According to r²SCAN, Ba2Ga3Sn (Pmm2) has a minimum Ga–Ga interatomic distance of 2.50 Å, a minimum gallium–tin bond distance d$_{min}$ of 2.68 Å and a minimum barium–gallium bond distance d$_{min}$ of 3.57 Å.

According to HSE06, NTi (I4/mmm) has a computed E$_{g}$ of 0.00 eV. In the lab, NTi (phase not stated) shows a band gap of 0 eV (metallic, no gap).

At the r²SCAN level, Au$_{6}$Fr$_{2}$SSe$_{3}$ (Cm) shows a wavenumber of the lowest-lying optical phonon at the Brillouin zone centre (negative if imaginary) of 13.95 cm⁻¹.

According to r²SCAN, NaPoSe2 (I41/amd) has a length of lattice vector a of 6.023 Å, a unit-cell edge length c of 11.89 Å, a mass per unit volume of 6.006 g/cm³, a ⟨d$_{NN}$⟩ of 2.896 Å and an average distance from Se to its 6 nearest neighbors of 3.000 Å.

At the r²SCAN+rVV10 level, AsBiSb (Cm) shows an occupation n_5p per Sb atom of 3.2, an occupied Sb 5p band center relative to the Fermi level of -3.42 eV, an occupation n_4s per As atom of 1.8, an occupied As 4s band center relative to the Fermi level of -10.86 eV, an occupation n_4p per As atom of 3.5 and an occupied As 4p band center relative to the Fermi level of -3.06 eV.

At the r²SCAN level, Ga$_{8}$InMg$_{2}$ (P4/mmm) shows a bulk modulus B of 54 GPa.

According to r²SCAN, ScRhCuIn (F-43m) has a minimum rhodium–indium bond distance d$_{min}$ of 2.77 Å, a minimum scandium–copper bond distance d$_{min}$ of 2.77 Å and a minimum scandium–rhodium bond distance d$_{min}$ of 2.77 Å.

According to r²SCAN+SOC, BaPPd (P6$_{3}$/mmc) has a volume of 24.4 A^3/atom.

At the r²SCAN level, Ca$_{2}$IrLaO$_{6}$ (P2$_{1}$/c) shows a magnetic moment at the Ir site of 0.87 μ_B.

At the PBE0 level, the V$_{\mathrm{O}}$-B$_{\mathrm{Mg}}$ complex in MgO (remark: B_Mg–v_O can rearrange into a lower defect) shows an association energy (positive = bound) for (B$_{\mathrm{Mg}}$-V$_{\mathrm{O}}$)[+3] formed from B$_{\mathrm{Mg}}$[+1] + V$_{\mathrm{O}}$[+2] of 0.48 eV, an association energy (positive = bound) for (B$_{\mathrm{Mg}}$-V$_{\mathrm{O}}$)[+2] formed from B$_{\mathrm{Mg}}$[+1] + V$_{\mathrm{O}}$[+1] of 0.30 eV, an association energy (positive = bound) for (B$_{\mathrm{Mg}}$-V$_{\mathrm{O}}$)[+1] formed from B$_{\mathrm{Mg}}$[+1] + V$_{\mathrm{O}}$[0] of 0.21 eV, an association energy (positive = bound) for (B$_{\mathrm{Mg}}$-V$_{\mathrm{O}}$)[0] formed from B$_{\mathrm{Mg}}$[0] + V$_{\mathrm{O}}$[0] of 0.58 eV and an association energy (positive = bound) for (B$_{\mathrm{Mg}}$-V$_{\mathrm{O}}$)[-1] formed from B$_{\mathrm{Mg}}$[-1] + V$_{\mathrm{O}}$[0] of 1.04 eV.

At the HSE06+D3(BJ) level, ZnSbSe2S (P-1) shows a wavenumber of the lowest-lying optical phonon at the Brillouin zone centre (negative if imaginary) of 46.25 cm⁻¹.

At the r²SCAN level, Ca$_{2}$RhSn$_{2}$ (C2/m) shows a DOS at E$_{F}$ of 0.59 per eV per atom.

At the r²SCAN level, Co$_{3}$GaZr$_{3}$ (Cmcm) shows a spectral reflectance R(λ) at 450 nm of 55 %, a spectral reflectance R(λ) at 550 nm of 59 %, a spectral reflectance R(λ) at 633 nm of 57 % and a spectral reflectance R(λ) at 650 nm of 57 %.

According to HSE06, a V$_{\mathrm{Se}}$ center in BeMgSe$_{2}$ (I$\bar{4}$2d) (remark: further charges may be stable) has a transition level ε(+2/+1) measured from the VBM of 1.89 eV, a transition level ε(+2/+1) measured down from the CBM of 1.76 eV, a transition level ε(+1/0) measured from the VBM of 2.00 eV, a transition level ε(+1/0) measured down from the CBM of 1.65 eV, a transition level ε(0/-2) measured from the VBM of 3.65 eV and a transition level ε(0/-2) measured down from the CBM of 0.00 eV.

At the HSE06 level, a neutral Ag vacancy (site 3 of 3) in Pt2Ag3 (P2/m) (30-atom cell) shows a N(E) within ~0.4 eV of E$_{F}$ of 0.344 states/eV per atom.

According to r²SCAN with spin–orbit coupling, holes in ZrMo2O8 (Pmn21) has a maximum PF/τ at 300 K of 12 ×10¹⁰ W/(m K² s), a maximum PF/τ at 600 K of 14 ×10¹⁰ W/(m K² s) and a maximum PF/τ at 900 K of 14 ×10¹⁰ W/(m K² s).

According to r²SCAN, Au$_{3}$Mg$_{2}$Ti (P4/mmm) has a G-modulus of 40.1 GPa, an elastic modulus (E) of 107 GPa, a ν of 0.33, a mass per unit volume of 11 g/cm³, a bulk modulus −V(∂P/∂V) of 107 GPa and a universal anisotropy index A^U of 1.6.

According to r²SCAN+rVV10, C$_{16}$H$_{16}$O$_{4}$S (P$\bar{1}$) has a S-site V$_{zz}$ of -1.34 ×10²¹ V/m², an EFG asymmetry parameter η at the S site of 0.50, an absolute value of eQV_zz/h at the sulfur nucleus of 2.25 MHz and a highest S NQR frequency of 1.17 MHz.

At the r²SCAN level, an As$_{4}$Ba$_{2}$Fe$_{3}$Pd(110) slab (Ibam) shows a surface energy σ of 0.82 J m-2.

At the r²SCAN+U level, InO$_{5}$PV (P$\bar{1}$) (remark: without LO-TO splitting) shows an ω$_{max}$(Γ) of 1050 cm⁻¹.

According to HSE06, BiLa$_{2}$O$_{2}$PPd$_{2}$ (P4mm) (at p = 5 GPa) has a computed E$_{g}$ of 0.00 eV.

According to HSE06, the Sn$_{\mathrm{Ga}}$-Be$_{\mathrm{Ga}}$ complex in beta-Ga$_{2}$O$_{3}$ (C2/m) has a transition level ε(+1/0) measured from the VBM of 0.82 eV and a transition level ε(+1/0) measured down from the CBM of 3.37 eV.

According to r²SCAN+rVV10 and r²SCAN, Rb2Te2 (P-62m) has a 11 component of the elastic stiffness tensor in Voigt notation of 23.6 GPa, a 12 component of the elastic stiffness tensor in Voigt notation of 13.9 GPa, a 13 component of the elastic stiffness tensor in Voigt notation of 8.1 GPa, a 33 component of the elastic stiffness tensor in Voigt notation of 19.6 GPa and a 44 component of the elastic stiffness tensor in Voigt notation of 8.3 GPa.

According to r²SCAN+U, F$_{6}$NiPt (P$\bar{3}$1c) (absolute temperature 300 K) has a cubic anharmonic force as a percentage of the harmonic force at classical thermal displacements of 16, a 4ph percentage of the scattering rate of heat-carrying modes of 7 and an off-diagonal contribution to lattice thermal conductivity in percent of 5.

At the HSE06 level, BaBi2O4 (C2/m) shows a computed minimum direct energy gap of 3.92 eV.

According to r²SCAN with HSE06 band edges, a Li$_{\mathrm{Cd}}$ center in wurtz-stannite Ag$_{2}$CdGeS$_{4}$ has a transition level ε(0/-1) measured from the VBM of 0.11 eV and a transition level ε(0/-1) measured down from the CBM of 1.65 eV.

At the r²SCAN+rVV10 with HSE06 band edges level, Sb$_{2}$TeSe$_{2}$(0001) deposited on SmSI(0001) (remark: 4f levels left out) shows a valence band offset E$_{v}$(Sb$_{2}$TeSe$_{2}$) − E$_{v}$(SmSI) of 1.63 eV and a conduction band offset E$_{c}$(Sb$_{2}$TeSe$_{2}$) − E$_{c}$(SmSI) of -1.05 eV.

At the r²SCAN level, NaLiYb2F8 (Cmcm) shows an absolute value of eQV_zz/h at the lithium nucleus of 0.204 MHz and a highest Li NQR frequency of 0.103 MHz.

At the r²SCAN level, Au$_{2}$GePd$_{8}$ (C2/m) shows a DOS at E$_{F}$ of 0.60 per eV per atom.

According to r²SCAN+rVV10, a Bi$_{2}$Ca$_{3}$O(021) slab (Cmcm) (terminated by Bi over Ca) has a WF of 3.94 eV.

According to r²SCAN, O$_{7}$Sc$_{2}$Si$_{2}$ (P2$_{1}$/m) has a volume of 11.2 A^3/atom. Measurements on O7Sc2Si2 (C2/m) find a volume of 11.47 Å³/atom (diffraction).

At the r²SCAN+rVV10 level, Sr10Bi3Sb3 (P-62m) shows a strontium 4d density of states at the Fermi energy per eV per strontium atom of 0.054, a bismuth 6s density of states at the Fermi energy per eV per bismuth atom of 0.002, a bismuth 6p density of states at the Fermi energy per eV per bismuth atom of 0.012, an antimony 5s density of states at the Fermi energy per eV per antimony atom of 0.002 and an antimony 5p density of states at the Fermi energy per eV per antimony atom of 0.011.